Simulation summary

Li3LuF6 (Cmc2_1) | r²SCAN | theoretical band gap 7.27 eV
RbKCdSiS4 (I-4), start: r²SCAN | GW (G0W0 from r2SCAN) | theoretical band gap 4.48 eV
B2AsN (P-4m2) | HSE03 | theoretical band gap 0.57 eV
ZnCd3Te3Se (R3m) | HSE06 | theoretical band gap 1.67 eV
lithium metathiogermanate (Cmc2_1) | HSE06 | theoretical band gap 3.51 eV
NaAuAs2I8 (C2) | r²SCAN | theoretical band gap 1.66 eV
calcium magnesium nitride (P-3m1), -2.4% biaxial (0001) strain at constant perpendicular cell length | HSE06 | theoretical band gap 3.62 eV; vs experiment: unstrained CaMg2N2 (trigonal P-3m1): band gap = 3.2 eV (powder, 300 K, diffuse reflectance)
LiYSe2 (P3m1) | HSE06 | theoretical band gap 2.98 eV
ordered Mg0.25Zn0.75O (P-43m) | PBE+D3(BJ) | theoretical band gap 1.44 eV; vs experiment: Mg0.25Zn0.75O (alloy, P63mc): band gap = 3.83 eV (film, optical absorption)
Ag2S (Pn-3m) | HSE06@PBE | theoretical band gap 2.76 eV; vs experiment: Ag2S (P21/c): band gap = 1.14 eV
half-Heusler TiNiSn (F-43m) | GGA-PBEsol | theoretical band gap 0.46 eV
NaInSeS (R3m) | HSE06 | theoretical band gap 2.12 eV
tetragonal LiYO2 | HSE06 | theoretical band gap 5.96 eV
NiAl5 (P4/mmm) | revTPSS | theoretical band gap 0.00 eV
SrCd3O4 (Pm-3m) | PBE+D3(BJ) | theoretical band gap 0.00 eV
α-PbO2-type stannic oxide | DD-r2SCANH with spin-orbit coupling | theoretical band gap 4.30 eV; vs experiment: SnO2 (Pbcn): band gap = 3.74 eV (film, optical transmission)
rock-salt ScN (Fm-3m) | HSE06 | theoretical band gap 0.90 eV; vs experiment: band gap = 0.9 eV
CdSiSe2S (C2/m) | HSE06 | theoretical band gap 3.15 eV
LiCu (P4/mmm) | r²SCAN | theoretical band gap 0.00 eV
indium monobromide (Cmcm) | r2SCAN+D4 | theoretical band gap 0.90 eV; vs experiment: band gap = 2.13 eV (single crystal, 2 K, wavelength-modulated absorption)
TiMn5Ga3Sn (R3m) | r2SCAN+rVV10 | theoretical band gap 0.00 eV
K2InAlTe4 (I-42m) | G0W0 with spin-orbit coupling | theoretical band gap 2.46 eV
ordered InBr0.5I0.5(010) slab (Amm2), 9.3 Å thin film | HSE06 | theoretical band gap 1.82 eV
rutile-type silicon dioxide, uniaxially strained by -2% along [110] | GLLB-SC | theoretical band gap 8.84 eV; vs experiment: unstrained SiO2 (P42/mnm): optical gap = 8.75 eV (single crystal, 290 K, optical absorption threshold)